Calculated properties

cubic BaSrCoVO6 (F-43m, No. 216)
functional: PBEsol
cell length a: 7.641 angstrom
crystallographic density Dx: 6.415 g/cm3
average nearest-neighbor distance ⟨dNN⟩: 2.060 angstrom

triclinic C12H10N2O7S2Zn2 (P-1, No. 2)
functional: r²SCAN+rVV10
elastic stiffness constant C11: 28.0 GPa
elastic stiffness constant C12: 16.1 GPa
elastic stiffness constant C13: 16.1 GPa
elastic stiffness constant C22: 40.1 GPa
elastic stiffness constant C23: 24.8 GPa
elastic stiffness constant C33: 40.4 GPa

orthorhombic La3Au4In4 (Immm, No. 71)
functional: r2SCAN
unscreened plasma energy of the conduction electrons: 3.22 eV
minimum unscreened plasma energy over polarizations: 2.70 eV
energy of the lowest plasmon mode: 11.81 eV
solar absorptance of an opaque sample: 41 %
daylight transmittance of a 10 nm film: 22 %
hyperbolic bandwidth: 0.00 eV

tetragonal Hf4TaIn3 (I4/mmm, No. 139)
functional: r2SCAN
E_f: -0.2 eV/atom

tetragonal EuOsIrSi2 (I-4m2, No. 119)
functional: r2SCAN
absorptive part of the interband relative permittivity at 3 eV: 11
absorptive part of the interband relative permittivity at 5 eV: 7.7

cubic NaBaIrH6 (F-43m, No. 216)
functional: PBEsol
remark: without LO-TO splitting
highest-frequency Γ mode without LO–TO splitting: 2014 1/cm

cubic Nb3Mo (Fm-3m, No. 225), Mo-site vanadium, 1-in-8 replacement
functional: r2SCAN
average DOS within approximately ±0.4 eV of the Fermi level: 1.115 states/eV per atom

BaZnMo2O8 (P-3m1), (10-12) surface, ending in half a plane of O over half a plane of O and MoO2
functional: r2SCAN
calculated band gap at the surface: 3.94 eV

Mg2MnAsO6 (P1)
functional: r²SCAN+U
absolute value of the nuclear quadrupole coupling constant of arsenic: 62.9 MHz
highest ν_NQR(As): 31.5 MHz

trigonal RbInW2O8 (P-3m1, No. 164), electron transport
functional: HSE06 + SOC
remark: The electrons are so heavy that they may hop rather than move in bands, which the calculation assumes
thermoelectric power (TEP) at 900 K with doping of 1e+18 per cubic centimetre: -798 uV/K
thermoelectric power (TEP) at 900 K with doping of 1e+19 per cubic centimetre: -600 uV/K
thermoelectric power (TEP) at 900 K with doping of 1e+20 per cubic centimetre: -400 uV/K
thermoelectric power (TEP) at 900 K with doping of 1e+21 per cubic centimetre: -197 uV/K

monoclinic protactinium pentabromide (P2_1/c, No. 14)
functional: r²SCAN+rVV10
energy above the convex hull: 0.0 meV/atom
cohesive energy: 3.94 eV/atom
crystallographic density Dx: 4.96 g/cm3
E_form (SOC): -1.575 eV/atom
experiment: formation enthalpy = -864.9 kJ/mol (298 K, solution calorimetry)

Fr4AuCl3 (Cmmm)
functional: r²SCAN + SOC
spin-orbit-induced spin splitting in the valence band: 0.00 meV
linear-in-k valence-band spin-splitting parameter: 0.00 eV Å
energy separation of the spin-split conduction bands: 0.00 meV
SOC-induced spin-splitting parameter α (conduction band): 0.00 eV Å

monoclinic InNF (C2/m, No. 12)
functional: r²SCAN+rVV10
calculated smallest direct gap: 2.64 eV

orthorhombic Nb5Ru6Pd (Immm, No. 71)
functional: r2SCAN
absorptive part of the interband relative permittivity at 3 eV: 34
absorptive part of the interband relative permittivity at 5 eV: 14

tetragonal Cu2InAlTe4 (I-42m, No. 121)
functional: PET-OMAD-S+D3(BJ) (machine-learned potential)
incompressibility: 58 GPa

rhombohedral KSr3RhO6 (R-3c, No. 167)
functional: r2SCAN
cell volume per atom: 15 Å³ per atom